Simulation summary

Ta₃W (P4/mmm, tetragonal)
functional: r²SCAN
G: 69.9 GPa
modulus of elasticity in tension: 190 GPa
Poisson's ratio σ: 0.36
ρ_calc: 17.3 g/cm³
K: 229 GPa
universal elastic anisotropy (A_U): 0.00

spinel ZnCo₂S₄
functional: r²SCAN
G: 63 GPa
modulus of elasticity in tension: 160 GPa

L21 YPd₂In
functional: r²SCAN
G: 34.1 GPa
modulus of elasticity in tension: 93.0 GPa
Poisson's ratio σ: 0.36
ρ_calc: 8.99 g/cm³
K: 114 GPa
universal elastic anisotropy (A_U): 0.19

Nb₁₅CdB₁₆ (Cmm2, orthorhombic)
functional: r²SCAN
G: 187 GPa
modulus of elasticity in tension: 453 GPa

La₄N₂S₃ (C2/c, monoclinic)
functional: r²SCAN
G: 33.1 GPa
modulus of elasticity in tension: 85.8 GPa
Poisson's ratio σ: 0.30
ρ_calc: 5.28 g/cm³
K: 67.9 GPa
universal elastic anisotropy (A_U): 0.72

ZrRh3B (Pm-3m)
functional: r²SCAN
G: 106 GPa
modulus of elasticity in tension: 276 GPa
Poisson's ratio σ: 0.31
ρ_calc: 9.82 g/cm³
K: 236 GPa
universal elastic anisotropy (A_U): 0.24

ZrPdCu (I4mm)
functional: r²SCAN
G: 54.1 GPa
modulus of elasticity in tension: 145 GPa
Poisson's ratio σ: 0.34
ρ_calc: 8.87 g/cm³
K: 152 GPa
universal elastic anisotropy (A_U): 1.5

ordered V₂W₀.₅Mo₂.₅ (P4/mmm, tetragonal)
functional: r²SCAN
G: 80.9 GPa
modulus of elasticity in tension: 219 GPa
Poisson's ratio σ: 0.35
ρ_calc: 9.86 g/cm³
K: 249 GPa
universal elastic anisotropy (A_U): 1.0

Ag₂BeSnSe₄ (I-42m, tetragonal)
functional: r2SCAN+rVV10
G: 17 GPa
modulus of elasticity in tension: 47 GPa

Ca₃Zn₄Ga₂ (C2/m, monoclinic)
functional: r²SCAN
G: 35.1 GPa
modulus of elasticity in tension: 84.6 GPa
Poisson's ratio σ: 0.20
ρ_calc: 4.55 g/cm³
K: 43.1 GPa
universal elastic anisotropy (A_U): 1.1

C₄HBr₂NO₂ (P2₁/c, monoclinic)
functional: r2SCAN+rVV10
G: 6.8 GPa
modulus of elasticity in tension: 17.9 GPa
Poisson's ratio σ: 0.32
ρ_calc: 2.82 g/cm³
K: 14.1 GPa
universal elastic anisotropy (A_U): 9.5

YAG (Pm, monoclinic)
functional: r²SCAN
G: 76 GPa
modulus of elasticity in tension: 192 GPa
experiment: Y3Al5O12 (Ia-3d): Young's modulus 282 GPa; Y3Al5O12 (garnet, Ia-3d): shear modulus 112 GPa (single crystal, average from measured elastic constants, Brillouin scattering)